First-principles data

rVV10 gives C8H8BrNO2 (P21, #4) (under 4 GPa pressure) (remark: doubtful: the cell isn't fully relaxed) a volume of 8.7 Å³/atom. When C8H8BrNO2 (P21) at ambient pressure is measured, the volume is 10.97 Å³/atom (296 K, diffraction).

r2SCAN+rVV10 gives Sr4BaTe5 (I4/mmm, #139) (at a temperature of 600 K) a lattice thermal conductivity of 3.2 W/(m K), an isotopically pure lattice thermal conductivity of 3.2 W/(m K), a lattice thermal conductivity in 100 nm grains of 2.5 W/(m K), a lattice thermal diffusivity of 3.0 mm²/s, an isochoric heat capacity of 1.07 MJ/(m³ K) and a heat capacity weighted anharmonic linewidth percent of frequency of 2.6.

DFT (r2SCAN) gives GaMoRu2 (P4/mmm, #123) an electrons per atom (filled shells, Ru 4d) of 7.3, a band centre from the Fermi level (filled shells, Ru 4d) of -2.94 eV, an electrons per atom (filled shells, Mo 4d) of 5.0, a band centre from the Fermi level (filled shells, Mo 4d) of -3.17 eV, an electrons per atom (filled shells, Ga 4s) of 1.0 and a band centre from the Fermi level (filled shells, Ga 4s) of -7.87 eV.

DFT (r2SCAN) gives MgCdO2 (Cm) a static dielectric constant of 7.8.

DFT (PBEsol) gives Zn3MgO4 (P-43m, #215) a volume of 11.8 Å³/atom.

DFT (r2SCAN) predicts that AlZnPt6 (P4/mmm, #123) has a density of 17.78 g/cm³, an energy above competing phases of 7 meV/atom, a cohesive energy of 5.44 eV/atom and a states at Fermi level of 0.74 per eV per atom.

PET-OMat-S (machine-learned potential) predicts that B6C (R-3m, #166) has a lowest optical phonon at the zone centre (negative if imaginary) of 425.4 cm⁻¹.

DFT (r2SCAN) predicts that CaMg2Pd2Ge2 (R-3m) has a plasma frequency of 4.69 eV, a rms Fermi velocity of 4.08 ×10⁵ m/s, a resistivity times mean free path of 14.5 ×10⁻¹⁶ Ω m², a lowest plasma frequency of 1.36 eV, a highest plasma frequency of 5.66 eV and a resistivity times mean free path along best axis of 10.4 ×10⁻¹⁶ Ω m².